DFT results

compound	space group	system	theory	remark	result	experiment
trigonal B<sub>2</sub>NP	P3m1	+1.6% uniaxial deformation along [1-100]	PET-OMAD-S (machine-learned potential)	-	E<sub>strain</sub> 2.392 meV atom⁻¹; stress along the uniaxial loading direction (positive for tension) 5.168 GPa	-
tetragonal thallium telluride Tl<sub>2</sub>Te<sub>3</sub>	I4<sub>1</sub>md	-	r2SCAN meta-GGA	-	E<sub>f</sub> -0.08 eV atom⁻¹	Tl2Te3 (C2/c): formation enthalpy -90.2 kJ/mol (at 298 K, by electromotive force measurements)
orthorhombic Tl<sub>2</sub>PdCl<sub>3</sub>F	Amm2	(120) surface	band alignment (HSE06, as a correction to r2SCAN+rVV10)	-	lowest carrier injection barrier from GaAs calculated with the HSE06 hybrid functional -0.48 eV; E<sub>CBM</sub> − E<sub>CBM</sub>(GaAs) at the HSE06 level -0.48 eV; HSE06 valence band offset (hole barrier) from GaAs 1.07 eV	-
NbO	Pm-3m	-	DFT (PBEsol)	-	volume per atom 12.2 Å³ per atom	volume 12.44 Å³/atom (diffraction)
AuPd2In	P-3m1	-	PET-OMAD-S (machine-learned potential)	-	E<sub>f</sub> -0.22 eV atom⁻¹	-
rhombohedral magnesium zinc oxide Mg<sub>3</sub>Zn<sub>2</sub>O<sub>5</sub>	R-3m	-1% uniaxial deformation along [1-100]	DFT-LDA	-	calculated direct band gap 2.526 eV	-
rock salt NiO	-	double counting: following, kelvin: 600	PBEsol+DMFT at 600 K, paramagnetic	-	calculated energy gap of the paramagnetic state from dynamical mean-field theory 4.3 eV; largest long-time local moment (z component, paramagnetic DMFT) 1.9 Bohr magnetons; maximum DMFT instantaneous local moment √⟨m_z²⟩ 1.91 Bohr magnetons	NiO (Fm-3m): band gap 4.2 eV (probably optical gap)
orthorhombic potassium magnesium zinc phosphide K<sub>2</sub>MgZnP<sub>2</sub>	Pmmn	-	r2SCAN meta-GGA	-	electron effective mass m* 0.22 m0	-
hexagonal TeO<sub>3</sub>	P6<sub>3</sub>22	-	r2SCAN meta-GGA	-	crystallographic density D<sub>x</sub> 6.65 g/cm³; E<sub>hull</sub> (compound itself excluded from the hull) 76 meV atom⁻¹; cohesive energy per atom 3.55 eV atom⁻¹	TeO3 (R-3c): density 5.1 g/cm³
Ba3Fe2O7	P21/m	-	r2SCAN+U	-	total magnetic moment per atom 0.00 Bohr magnetons per atom	-
cubic HfO<sub>2</sub>	Fm-3m	-	HSE06@PBE	-	calculated energy band gap 5.50 eV	HfO2 (phase not stated): band gap 6.0 eV
tetragonal Ga<sub>2</sub>AlP<sub>2</sub>As	I-4m2	-	DFT-LDA	doubtful	electron effective mass m* 0.35 m0	-
rhombohedral magnesium aluminum silicide MgAl<sub>6</sub>Si<sub>4</sub>	R-3c	-	r2SCAN, for the best-conducting or the mean polarisation	-	energy ħω_pl of the lowest plasma resonance (highest-conductivity or mean polarisation) 16.13 eV	-
Hf2ZrS2Se4	Cm	sheet, 2 layers	rVV10	-	energy of cleavage 0.39 J m-2	-
Zr2SiAsPo2	P-4m2	-	DFT (PBEsol)	-	intrinsic resistivity at 300 K 19.9 μΩ-cm	-
Al	Fm-3m	at 10 GPa	DFT (PBEsol)	-	volume per atom 14.7 Å³ per atom	Al (Fm-3m) at ambient pressure: volume 16.60 Å³/atom (diffraction)
Ga2Si2O7	P-1	-	r2SCAN meta-GGA	-	crystallographic density D<sub>x</sub> 4.22 g/cm³; cohesive energy per atom 5.74 eV atom⁻¹	-
cubic rubidium thallium bromide RbTl<sub>3</sub>Br<sub>4</sub>	Pm-3m	-	r2SCAN+rVV10	-	crystallographic density D<sub>x</sub> 5.74 g/cm³; E<sub>hull</sub> (compound itself excluded from the hull) 26 meV atom⁻¹; cohesive energy per atom 2.91 eV atom⁻¹	-
rhombohedral lanthanum ruthenium bismuth oxide LaRu<sub>2</sub>BiO<sub>6</sub>	R32	-	HSE06 hybrid DFT	-	total magnetic moment per atom 0.20 Bohr magnetons per atom	-
tetragonal intermetallic Ti<sub>2</sub>NbAl<sub>5</sub>	P4/mmm	-	r2SCAN meta-GGA	without LO-TO splitting	highest phonon wavenumber at q = 0 (without LO–TO splitting) 343 cm^-1	-
orthorhombic intermetallic WTcIr<sub>2</sub>	Pmm2	-	DFT (PBEsol)	-	intrinsic resistivity at 300 K 9.0 μΩ-cm	-
hexagonal intermetallic Sc<sub>2</sub>MoTc<sub>3</sub>	P6<sub>3</sub>/mmc	-	r2SCAN meta-GGA	-	calculated energy band gap 0.00 eV	-
tetragonal Ga<sub>3</sub>P<sub>2</sub>As	I-4m2	-	DFT (PBEsol)	-	calculated direct band gap 1.275 eV	-
orthorhombic intermetallic LaMnAl	Imma	-	r2SCAN meta-GGA	-	crystallographic density D<sub>x</sub> 5.47 g/cm³; E<sub>hull</sub> (compound itself excluded from the hull) 6 meV atom⁻¹; cohesive energy per atom 3.89 eV atom⁻¹; density of states at the Fermi level 0.73 per eV per atom	-